Computed values

With DFT-PBEsol, we obtain for NiCl (space group #225) an average DOS within approximately ±0.2 eV of the Fermi level of 0.797 states/eV per atom, a ⟨v_F⟩ of 3.242 10⁵ m/s, a degree of spin polarisation around E_F of -71.02 % and a largest atomic spin magnetic moment of 0.863 μ_B.

As measured, NiSi2 (Fm-3m) at ambient pressure has a plasma energy of 4.6 eV (Drude fit to optical constants). With DFT-r2SCAN, we obtain for CaF2-type NiSi2 (pressure: 8 GPa) an average DOS within approximately ±0.2 eV of the Fermi level of 0.259 states/eV per atom, a ⟨v_F⟩ of 6.453 10⁵ m/s, a free-carrier plasma energy averaged over all directions of 5.316 eV and a (ρλ)_avg over directions of 13.99 10⁻¹⁶ Ω m².

Calculations on SnGeCO (space group #156) with rSCAN (remark: doubtful) yield an average DOS within approximately ±0.2 eV of the Fermi level of 0.058 states/eV per atom.

Calculations on fcc Ca (space group #225) with DFT (LDA) yield an average DOS within approximately ±0.2 eV of the Fermi level of 1.303 states/eV per atom, a ⟨v_F⟩ of 3.400 10⁵ m/s, a free-carrier plasma energy averaged over all directions of 3.810 eV and a (ρλ)_avg over directions of 11.70 10⁻¹⁶ Ω m².

With DFT-r2SCAN, we obtain for a (001)-oriented surface of white tin (Sn) (6.3 Å thin film) (remark: doubtful) an average DOS within approximately ±0.2 eV of the Fermi level of 0.549 states/eV per atom.

With DFT-PBEsol, we obtain for LaAgPb2 (space group P4/nmm) (on the lattice of LaAgSb2) an average DOS within approximately ±0.2 eV of the Fermi level of 0.556 states/eV per atom.

Calculations on La2CoCuSb4 (space group #115) (+0.75% equibiaxial strain in (001)) with WC yield an average DOS within approximately ±0.2 eV of the Fermi level of 0.664 states/eV per atom and a degree of spin polarisation around E_F of -35.97 %.

Calculations on CsCl-type PdCu (+1.5% equibiaxial strain in (110)) with DFT-PBE (remark: doubtful) yield an average DOS within approximately ±0.2 eV of the Fermi level of 0.674 states/eV per atom and an average in-plane normal stress (+ tensile, − compressive) of 3.650 GPa.

Calculations on HgAl2C2 (space group #164) with DFT-PBEsol yield an average DOS within approximately ±0.2 eV of the Fermi level of 0.140 states/eV per atom.

Calculations on B2 IrAl (space group #221) (-0.5% equibiaxial strain in (001)) with optB86b-vdW (remark: doubtful) yield an average DOS within approximately ±0.2 eV of the Fermi level of 0.261 states/eV per atom and a ⟨v_F⟩ of 3.733 10⁵ m/s.

Calculations on PbHg2 (space group #191) (in the NaHg2 lattice) with DFT-PBEsol yield an average DOS within approximately ±0.2 eV of the Fermi level of 0.355 states/eV per atom and a ⟨v_F⟩ of 10.61 10⁵ m/s.

Calculations on A15 Ta3Au (space group #223) with vdW-DF-cx yield an average DOS within approximately ±0.2 eV of the Fermi level of 1.395 states/eV per atom.

With DFT-PBEsol, we obtain for delta-Pd2Al3 (space group #164) an average DOS within approximately ±0.2 eV of the Fermi level of 0.234 states/eV per atom, a polycrystalline shear modulus in the Voigt-Reuss-Hill approximation of 71.65 GPa, a Young's modulus (Voigt–Reuss–Hill average) of 183.8 GPa, an elastic stiffness constant C11 of 230.1 GPa, an elastic stiffness constant C12 of 97.24 GPa and an elastic stiffness constant C13 of 86.91 GPa.

Calculations on VH2 (space group #225) (in the NbH2 lattice) with revPBE yield an average DOS within approximately ±0.2 eV of the Fermi level of 0.666 states/eV per atom, a ⟨v_F⟩ of 2.604 10⁵ m/s and a largest atomic spin magnetic moment of 0.000 μ_B.

When Li (Im-3m) is measured, the plasma energy is 6.4 eV (by fitting optical data). Calculations on body-centered cubic Li with DFT-PBEsol yield an average DOS within approximately ±0.2 eV of the Fermi level of 0.480 states/eV per atom, a ⟨v_F⟩ of 8.381 10⁵ m/s, a free-carrier plasma energy averaged over all directions of 6.715 eV and a (ρλ)_avg over directions of 9.429 10⁻¹⁶ Ω m².

Calculations on AlB2-type ScB2 (space group P6/mmm) (at 20 GPa) with DFT-r2SCAN yield an average DOS within approximately ±0.2 eV of the Fermi level of 0.264 states/eV per atom and a ⟨v_F⟩ of 6.566 10⁵ m/s.

With DFT-r2SCAN, we obtain for inverse perovskite Sc3InC (in the Sc3AlC lattice) an average DOS within approximately ±0.2 eV of the Fermi level of 0.100 states/eV per atom.

Calculations on Ru2RhPt (space group #139) with DFT-PBE yield an average DOS within approximately ±0.2 eV of the Fermi level of 1.308 states/eV per atom and a ⟨v_F⟩ of 4.610 10⁵ m/s.

Calculations on ZrAg2Zn (space group Fm-3m) (on the lattice of ZrCu2Zn) with r²SCAN+rVV10 yield an average DOS within approximately ±0.2 eV of the Fermi level of 0.279 states/eV per atom and a ⟨v_F⟩ of 6.653 10⁵ m/s.

Calculations on ZrWC2 (space group P-6m2) with DFT-PBE yield an average DOS within approximately ±0.2 eV of the Fermi level of 0.174 states/eV per atom and a ⟨v_F⟩ of 5.028 10⁵ m/s.

Calculations on the (111) surface of Au (space group Im-3m) (8.4 Å film) with WC yield an average DOS within approximately ±0.2 eV of the Fermi level of 0.373 states/eV per atom.

Calculations on ZrC (space group Fm-3m) (on the lattice of TaC) with DFT-PBE yield an average DOS within approximately ±0.2 eV of the Fermi level of 0.133 states/eV per atom.

Calculations on L12 ScAl3 (-1.5% equibiaxial strain in (110)) with DFT (LDA) yield an average DOS within approximately ±0.2 eV of the Fermi level of 0.307 states/eV per atom, a ⟨v_F⟩ of 7.437 10⁵ m/s, an E_strained − E_unstrained of 5.225 meV atom⁻¹ and an average in-plane normal stress (+ tensile, − compressive) of -3.525 GPa.

With DFT-PBE, we obtain for WMoNSi (space group #25) an average DOS within approximately ±0.2 eV of the Fermi level of 0.405 states/eV per atom and a ⟨v_F⟩ of 3.751 10⁵ m/s.

Calculations on Sr2Ga3Al5 (space group P2) with DFT-r2SCAN yield an average DOS within approximately ±0.2 eV of the Fermi level of 0.209 states/eV per atom.

With DFT-PBEsol, we obtain for a (001)-oriented film of VC (around 8 Å in thickness) an average DOS within approximately ±0.2 eV of the Fermi level of 0.596 states/eV per atom.

With DFT-PBE, we obtain for a (001)-oriented TiB surface (space group #62) (4.5 Å thin film) an average DOS within approximately ±0.2 eV of the Fermi level of 0.983 states/eV per atom.

With DFT-PBE, we obtain for Ni2Al5 (space group #139) (under uniaxial strain of +2.4% in the [110] direction, other dimensions fixed) an average DOS within approximately ±0.2 eV of the Fermi level of 0.336 states/eV per atom and a uniaxial normal stress (compression negative) of 4.162 GPa.

With DFT-PBEsol, we obtain for the (11-20) surface of BaZrPI (space group R3m) (8.1 Å film) an average DOS within approximately ±0.2 eV of the Fermi level of 0.675 states/eV per atom.

With DFT-r2SCAN, we obtain for TiAl3-type TaGa3 (in the TaAl3 lattice) an average DOS within approximately ±0.2 eV of the Fermi level of 0.166 states/eV per atom, a polycrystalline shear modulus in the Voigt-Reuss-Hill approximation of 89.06 GPa, a Young's modulus (Voigt–Reuss–Hill average) of 220.0 GPa, an elastic stiffness constant C11 of 240.8 GPa, an elastic stiffness constant C12 of 91.45 GPa and an elastic stiffness constant C13 of 74.64 GPa.

Calculations on SnSi7 (space group #156) with DFT (LDA) yield an average DOS within approximately ±0.2 eV of the Fermi level of 0.105 states/eV per atom.

With DFT-r2SCAN, we obtain for TiSb2 (space group #140) (+1.5% equibiaxial strain in (001)) (remark: doubtful) an average DOS within approximately ±0.2 eV of the Fermi level of 0.248 states/eV per atom.